Calculated properties

MgGeO3 ilmenite by r2SCAN → calculated density 4.96 g/cm³, energy above the convex hull of competing phases 9 meV/atom, atomisation energy per atom 5.16 eV atom⁻¹; vs experiment: density 4.97 g/cm³ (ilmenite)
ScRuSn [P-62m] by r2SCAN → largest local moment 0.18 μ_B, magnetization 0.02 T, magnitude of the spin polarization at the Fermi level 41 %, energy change from FM to the most stable non-FM ordering 0.0 meV per magnetic atom
hcp Y by PET-OMAD-S (machine-learned potential) → mean atomic volume 31.3 Å3/atom; vs experiment: volume 33.18 Å³/atom (diffraction)
NaMgAs [P4/nmm] by PET-OMAD-S (machine-learned potential) → C44 13.67 GPa, ν (Hill average) 0.257, longitudinal sound speed in the polycrystalline material 4.385 km s⁻¹, v_t (polycrystal) 2.506 km s⁻¹, θ_D^el 292.5 K
MgZnSe2 [R-3m] by MACE-MPA-0 (machine-learned potential) → shear modulus (VRH average) 31.27 GPa, polycrystalline Young's modulus (Hill) 81.19 GPa, C11 113.2 GPa, C12 48.12 GPa, C13 40.31 GPa, C33 119.3 GPa
Mg2Co5BeB2 [P4/mbm] by r2SCAN (remark: the magnetic order is undecided) → largest local moment 1.19 μ_B, magnetization 0.10 T, magnitude of the spin polarization at the Fermi level 6 %, energy change from FM to the most stable non-FM ordering 0.5 meV per magnetic atom
CaCu4Al [Cmmm] by r2SCAN → net spin moment 0.00 μB/atom
Na3YBi2 [P-3m1] by r2SCAN+rVV10, averaged at 300 K → mean hole effective mass m_h* 0.31 mₑ
Pt2CuAl6 [P-3m1], neutral platinum-on-aluminum antisite defect (PtAl) (next to 6 Al, 3 Cu and 1 Pt), periodic cell with 36 atoms by r2SCAN → DOS within ~0.4 eV of E_F 0.343 states/eV per atom
Cs3NiGe4 [Pmmn] by r2SCAN+rVV10 → net spin moment 0.00 μB/atom
K3VO4 [I-42m] by HSE06 → theoretical E_g 5.46 eV
NaReO4 [Cmcm] by HSE06 → theoretical E_g 5.94 eV
TiTeS [P3m1] by r2SCAN+D4 → hyperbolic bandwidth 0.00 eV, chroma in the L*a*b* color space 9, lightness L* 69, color coordinate a* -8, CIELAB yellow-blue coordinate b* 4, minimum ħω_p over polarizations 0.50 eV
VFe6Ge6 [P6/mmm] by PBE → calculated density 7.83 g/cm³, energy above the convex hull of competing phases 33 meV/atom, atomisation energy per atom 4.53 eV atom⁻¹, electronic DOS g(E_F) 0.44 per eV per atom
β-brass (CuZn) [Pm-3m], +2% biaxial strain in the (111) plane by PBEsol → lattice parameter a 2.937 Å, calculated density 8.451 g/cm³, average distance from each atom to its closest neighbor 2.493 Å, minimum distance from Cu to its nearest neighbors 2.493 Å, maximum first-shell bond length around copper 2.561 Å, strain along the (111) plane normal -1.036 %; vs experiment: unstrained CuZn (zhanghengite, Pm-3m): density 8.32 g/cm³ (calculated from X-ray cell); unstrained CuZn (β', B2, Pm-3m): a = 2.94 Å (phase below 450 °C)
K2CrMnAs2 [Pccm] by r2SCAN → E_form -0.54 eV atom⁻¹